DFT results

DFT-r2SCAN run on HfPdCuAl (space group P-6m2) finished: Hf 5d projected DOS at the Fermi level (states/eV per Hf atom) = 1.08, Pd 4d projected DOS at the Fermi level (states/eV per Pd atom) = 0.18, Cu 3d projected DOS at the Fermi level (states/eV per Cu atom) = 0.17, Al 3p projected DOS at the Fermi level (states/eV per Al atom) = 0.43
r2SCAN+U run on CsLiUCl₅ (space group C2/c) finished: EFG tensor eigenvalue V_zz for Cs = 7.93 ×10²¹ V/m², EFG asymmetry parameter η at the Cs site = 0.07, size of the Cs NMR quadrupolar coupling C_Q = 0.658 MHz, frequency of the uppermost Cs NQR line = 0.141 MHz, EFG tensor eigenvalue V_zz for Li = -0.021 ×10²¹ V/m², EFG asymmetry parameter η at the Li site = 0.92
r2SCAN+rVV10 run on tellurium disulfide (space group R-3m) finished: electron eff. mass (ab plane) = 0.15 mₑ, electron effective mass along c = 0.65 mₑ
DFT-PBEsol run on Zr7As4 (space group C2/m) finished: root-mean-square Fermi velocity = 0.21 ×10⁶ m/s, Allen–Dynes logarithmically averaged phonon energy = 16 meV, coupling-weighted RMS phonon energy = 19 meV, λ⟨ω²⟩ = 160 meV², λ-weighted median phonon energy = 17 meV, high-energy cut-off of the phonon spectrum = 36 meV
PET-OMat-S (machine-learned potential) run on CdAg (space group R-3m) finished: mean atomic volume = 20 Å^3/atom [lab value: CdAg (Pm-3m): volume 18.46 Å³/atom (diffraction)]
DFT-r2SCAN run on Ca₂Pd₄AgAs₃ (space group P-4m2) finished: absorptive part of the interband relative permittivity at 3 eV = 8.2, absorptive part of the interband relative permittivity at 5 eV = 5.5
DFT-r2SCAN run on NiAs-type manganese antimonide finished: manganese phonon band centre = 164 cm^-1, antimony phonon band centre = 108 cm^-1
DFT-r2SCAN run on Ba₂Sn₃O₈ (space group C2/m) finished: energy above hull (E_hull) = 46 meV/atom, cohesive energy = 5.09 eV per atom, mass density = 5.98 g/cc, formation energy with SOC = -2.275 eV per atom
DFT-r2SCAN run on Nb2Cr3Fe (space group R-3m) finished: logarithmic volume derivative of the magnetic moment = 2.06, K = 215 GPa
r2SCANh run on SrSc2Te4 (space group Pnma) finished: mean atomic volume = 31 Å^3/atom
DFT-r2SCAN run on Sn₇S₂Se₂Te₃ (space group R-3m), (0001) plane strained biaxially by +2.4%, remaining dimensions unchanged finished: total energy per atom referenced to zero strain = 10.90 meV/atom, mean in-plane stress (negative in compression) = 2.476 GPa
DFT-r2SCAN run on Hf₂RuPdBi₂ (space group I-42d) finished: B/G ratio = 2.49, longitudinal acoustic velocity = 4.02 km/s, v_t = 2.05 km/s, v_m = 2.30 km/s, Debye temperature = 244 K, minimum lattice thermal conductivity = 0.58 W/m·K
DFT-r2SCAN run on Ti₂TeS₂ (space group P2₁/m) finished: resistivity–mean free path product along the worst axis = 797 ×10⁻¹⁶ Ω m²
CHGNet 0.3.0+D3(BJ) (machine-learned potential) run on ε-InSe (space group P-6m2), sheet, 2 layers finished: energy of cleavage = 0.4 J/m^2
DFT-r2SCAN run on CaPdZn₂ (space group Pnma) finished: volume-normalized absorption cross section of a small nanosphere in water (400–700 nm) = 25 μm²/μm³, volume-normalized absorption cross section of a small nanosphere in water (700–1350 nm) = 4.7 μm²/μm³
DFT-HSE06 run on Cs₂Au₂CdBi₂ (space group I4/mmm) finished: computed E_gap = 0.0 eV